Calculated properties

Task: estimate the HSE result for TiW2Al2 (P4/mbm).
Answer: density of states within about 0.2 eV of the Fermi energy 0.204 states/eV per atom

Q: What does r²SCAN give for HfV2H4 (I41/a)?
A: The G-modulus is 75.0 GPa, the modulus of elasticity in tension is 198 GPa, the Poisson ratio is 0.32, the mass density is 8.33 g cm⁻³, the incompressibility K is 181 GPa and the universal anisotropy index (5G_V/G_R + K_V/K_R − 6) is 0.13.

Q: What does TPSS give for SrCaNb2O6 (P4/mmm) (1 + 1 superlattice) (remark: doubtful: it includes the strain energy of another functional's geometry)?
A: The heat of formation is -2.84 eV/atom.

Q: What does HSE give for open-framework Si (Si24) (+2.25% shear strain between [010] and [001])?
A: The minimum optical phonon frequency ω_min at the Γ point (imaginary modes negative) is 61.20 cm^-1.

Q: What does MACE-MPA-0 (machine-learned potential) give for SbNi2GaO6 (R3)?
A: The K_0 is 186 GPa.

Q: What does r²SCAN give for ScZr3Mn8 (Cm)?
A: The smallest manganese–manganese separation d_min is 2.51 Å, the nearest-neighbour bond length d(Sc–Mn) is 2.95 Å and the nearest-neighbour bond length d(Zr–Mn) is 2.95 Å.

Task: estimate the r²SCAN result for a β-Bi2O3(110) slab.
Answer: specific surface energy 0.40 J m⁻²

Task: estimate the r²SCAN result for BiGeSbO6 (P312).
Answer: second-order elastic constant C11 307 GPa, second-order elastic constant C12 138 GPa, second-order elastic constant C13 101 GPa, second-order elastic constant C33 191 GPa, second-order elastic constant C44 77.2 GPa and second-order elastic constant C15 27.0 GPa

Q: What does r²SCAN give for CdTcO4I (C2/m)?
A: The mean atomic volume is 22.9 Å³ per atom.

Task: estimate the r²SCAN+rVV10 result for InGa2P3 (I-4m2).
Answer: net spin moment 0.00 μB/atom

Q: What does r²SCAN give for a HgAs2(001) slab (P41212)?
A: The specific surface energy is 0.25 J m⁻².

Q: What does r²SCAN+U give for BaNiF5 (Immm)?
A: The mean-field transition temperature T_MF is 212 K and the Θ_CW is -218 K.

Task: estimate the r²SCAN+SOC result for anatase-type ZrO2 (I41/amd).
Answer: calculated minimum direct band gap 4.699 eV
Experiment gives ZrO2 (monoclinic, P21/c) a smallest direct gap of 5.3 eV (electron energy loss spectroscopy).

Q: What does r²SCAN give for ordered Al0.625Ga0.375N (C222) (-1.5% uniaxial strain along [100]) (remark: doubtful)?
A: The direction-averaged hole mass m_h (harmonic mean) is 0.568 m_0.

Task: estimate the r²SCAN+rVV10 result for amorphous Si72Ca17Y11 oxide (remark: a learned potential made the glass).
Answer: Cahill minimum lattice thermal conductivity at 300 K 1.0 W m⁻¹ K⁻¹, high-temperature k_min from the Cahill model 1.1 W m⁻¹ K⁻¹, longitudinal sound speed c_L 5.61 km s⁻¹ and transverse sound velocity v_t 3.19 km s⁻¹

Q: What does r²SCAN+rVV10 give for Pd(111) on top of Ti5Si3(0001)?
A: The work of interfacial separation is 5.04 J m⁻², the shortest nearest-neighbor distance across the interface is 2.40 Å and the work function of Pd minus that of Ti5Si3 is 2.02 eV.